Computed values

We ran r2SCAN on TiMnRh2 [P4/mmm] and found that its atomic volume is 14.5 Å3/atom.

We ran r2SCAN+rVV10 on Ag2CdSnTe3S [Cm] and found that its atomic volume is 30.7 Å3/atom.

When AmNbO4 [P2/c] is calculated with r2SCAN, the atomic volume is 13.0 Å3/atom.

When TaW4 [R-3m] is calculated with r2SCAN, the atomic volume is 16.2 Å3/atom.

When Na2H2I3Br [Fmm2] is calculated with PET-OMat-S (machine-learned potential), the atomic volume is 29.6 Å3/atom.

When NaICl2 [P63/mmc] is calculated with HSE06, the atomic volume is 33.1 Å3/atom.

When MgSn4SeTe4 [I4mm] is calculated with AM05, the atomic volume is 29.4 Å3/atom.

When CaGa10O16 [R3m] is calculated with r2SCAN, the atomic volume is 10.8 Å3/atom.

We ran r2SCAN on Sc2TiCo2 [C2/c] and found that its atomic volume is 16.5 Å3/atom.

When NiCrSe4 [C2/m] is calculated with r2SCAN+rVV10, the atomic volume is 19.5 Å3/atom.

We ran WC on A15 V3Au [Pm-3n] and found that its atomic volume is 14.0 Å3/atom. Experiment gives V3Au (Pm-3m) a volume of 15.57 Å³/atom (diffraction).

We ran r2SCAN on CuMnO2 [P-1] (-2% uniaxial strain along [100]) and found that its atomic volume is 11.4 Å3/atom. When unstrained CuMnO2 (C2/m) is measured, the volume is 11.38 Å³/atom (diffraction).

When NaGdCu2F8 [I422] is calculated with r2SCAN, the atomic volume is 12.5 Å3/atom.

When Li4NpO5 [I4/m] is calculated with r2SCAN, the atomic volume is 9.8 Å3/atom.

We ran r2SCAN-L on Pb6CdS7 [I4/mmm] and found that its atomic volume is 26.1 Å3/atom.

We ran LDA on Mg2TaN3 [C2/c] and found that its atomic volume is 12.0 Å3/atom.